Within MACE-MPA-0 (machine-learned potential), SrGaBO4 (Pnma) (remark: without LO-TO splitting) is found to have a maximum zone-center phonon frequency (no LO-TO splitting) of 1221 cm⁻¹.
Within PET-OMat-S (machine-learned potential), MoRu4Co (R3, No. 146) (ε_biax = +1.6% in the (0001) plane) (remark: without LO-TO splitting) is found to have a maximum zone-center phonon frequency (no LO-TO splitting) of 230 cm⁻¹.
Rb2WCl6 (C2/m, No. 12) was studied in r2SCAN+U+rVV10 (remark: without LO-TO splitting), where its maximum zone-center phonon frequency (no LO-TO splitting) equals 347 cm⁻¹. Measurements on Rb2WCl6 (Fm-3m) find a highest zone-centre phonon of 348 cm⁻¹ (powder, Raman).
CrHf3Se8 (R-3m, No. 166) was studied in r2SCAN+rVV10 (remark: without LO-TO splitting), where its maximum zone-center phonon frequency (no LO-TO splitting) equals 249 cm⁻¹.
21H-silicon carbide was studied in r2SCAN meta-GGA (remark: without LO-TO splitting), where its maximum zone-center phonon frequency (no LO-TO splitting) equals 973 cm⁻¹. In the lab, SiC (3-layer polytype, F-43m) shows a highest zone-centre phonon of 795 cm⁻¹ (Raman).
TiSnO3 (I4/m, No. 87) was studied in r2SCAN+rVV10 (remark: has imaginary modes; without LO-TO splitting), where its maximum zone-center phonon frequency (no LO-TO splitting) equals 824 cm⁻¹. Experimentally, TiSnO3 (R-3) has a highest zone-centre phonon of 706 cm⁻¹ (powder, 300 K, Raman).
Within r2SCAN+U, NiTi2O2(PO4)2 (P21/c, No. 14) (remark: without LO-TO splitting) is found to have a maximum zone-center phonon frequency (no LO-TO splitting) of 1137 cm⁻¹.
SrLaPt2P2 (P-3m1) was studied in PET-OMAD-S (machine-learned potential) (remark: without LO-TO splitting), where its maximum zone-center phonon frequency (no LO-TO splitting) equals 297 cm⁻¹.
CoTa2O6 (P42/mnm) was studied in r2SCAN+U (remark: without LO-TO splitting), where its maximum zone-center phonon frequency (no LO-TO splitting) equals 888 cm⁻¹.
Within r2SCAN meta-GGA, SrCaLaBiO6 (Pc, No. 7) (remark: without LO-TO splitting) is found to have a maximum zone-center phonon frequency (no LO-TO splitting) of 610 cm⁻¹.
Within DFT (PBEsol), La2ZnSn (Pmm2, No. 25) (remark: without LO-TO splitting) is found to have a maximum zone-center phonon frequency (no LO-TO splitting) of 157 cm⁻¹.
ScZrN2 (R-3m, No. 166) was studied in PET-OMAD-S (machine-learned potential) (remark: without LO-TO splitting), where its maximum zone-center phonon frequency (no LO-TO splitting) equals 595 cm⁻¹.